DFT results

1. Ca5MgP4 (P2_1/m): a learned potential, harmonic, at constant volume, on a structure that the potential relaxed and DFT didn't harmonic heat capacity at 298 K by a learned potential 228 J/(mol K)
2. ScTi6Cl16 (P-3m1), double counting: following, kelvin: 600: PBEsol+DMFT at 600 K magnetic ions' share of the states at the poorer edge of the gap by DMFT, taken as 0 if there is no gap or a wide band sets it 0.0 %, electronic heat capacity coefficient by DMFT 129 mJ/(mol K²)
3. TiReH3 (P4/nmm), element: H: a learned potential, harmonic, at constant volume, on a structure that the potential relaxed and DFT didn't harmonic heat capacity at 298 K by a learned potential 52.5 J/(mol K)
4. Pb7GeS8 (P213): a learned potential, harmonic, at constant volume, on a structure that the potential relaxed and DFT didn't harmonic heat capacity at 298 K by a learned potential 381 J/(mol K)
5. Nd2Ni3As4 (P-4m2): a learned potential, quasi-harmonic to first order, at constant pressure, on a structure that the potential relaxed and DFT didn't heat capacity at constant pressure at 300 K by a learned potential 216.9 J/(mol K)
6. CaAgSb (P6_3mc): a learned potential, quasi-harmonic to first order, at constant pressure, on a structure that the potential relaxed and DFT didn't heat capacity at constant pressure at 300 K by a learned potential 75.0 J/(mol K)
7. HfZrC2 (P4/mmm): PET-OMAD-S (machine-learned potential) mean linear thermal expansion coefficient at 300 K 5.268 10⁻⁶/K, mean Grüneisen parameter at 300 K 1.397, heat capacity at constant pressure at 300 K 76.88 J/(mol K), entropy at 298.15 K 76.12 J/(mol K)
8. CaAl2ThO6 (Pmn2_1): PBEsol, harmonic ratio of the lowest phonon gap's upper edge to its lower (1 if there is no gap) by PBEsol 1.33, zero-point energy by PBEsol 71.2 meV per atom, vibrational entropy at 298 K by PBEsol 171 J/(mol K)
9. NbVN2 (P-6m2): PBEsol lowest optical phonon at the zone centre (negative if imaginary) 254.3 cm⁻¹, mean linear thermal expansion coefficient at 300 K 4.547 10⁻⁶/K, thermal expansion coefficient across the c axis at 300 K 4.952 10⁻⁶/K, thermal expansion coefficient along the c axis at 300 K 3.737 10⁻⁶/K, mean Grüneisen parameter at 300 K 1.512, heat capacity at constant pressure at 300 K 70.72 J/(mol K)
10. ZB indium phosphide (InP), at 4 GPa: LDA mean linear thermal expansion coefficient at 300 K 1.859 10⁻⁶/K, mean Grüneisen parameter at 300 K 0.317, heat capacity at constant pressure at 300 K 44.46 J/(mol K), entropy at 298.15 K 62.70 J/(mol K); vs experimental value: InP (F-43m) at ambient pressure: Grüneisen parameter = 0.6 (high-temperature value, thermal expansion), heat capacity = 45.5 J/(mol K) (300 K), standard entropy = 59.8 J/(mol K) (298 K); InP (zincblende, F-43m) at ambient pressure: linear thermal expansion coefficient = 4.5 10⁻⁶/K (298 K)
11. YLuNi2Sb2 (P-4m2): PBEsol mean linear thermal expansion coefficient at 300 K 10.43 10⁻⁶/K, mean Grüneisen parameter at 300 K 1.661, heat capacity at constant pressure at 300 K 145.08 J/(mol K), entropy at 298.15 K 208.80 J/(mol K)
12. wulfenite (lead molybdate) (PbMoO4) (I4_1/a): PET-OMAD-S (machine-learned potential) lowest optical phonon at the zone centre (negative if imaginary) 63.09 cm⁻¹, mean linear thermal expansion coefficient at 300 K 16.31 10⁻⁶/K, mean Grüneisen parameter at 300 K 1.512, heat capacity at constant pressure at 300 K 121.50 J/(mol K), entropy at 298.15 K 162.96 J/(mol K); vs experimental value: linear thermal expansion coefficient = 18.7 10⁻⁶/K (powder, 298 to 1173 K, high-temperature X-ray diffraction), Grüneisen parameter = 1.362 (298 K, Hill average from single-crystal elastic constants, ultrasonic pulse), heat capacity = 119 J/(mol K) (tetragonal, single crystal), standard entropy = 39.7 cal/(mol K) (298 K)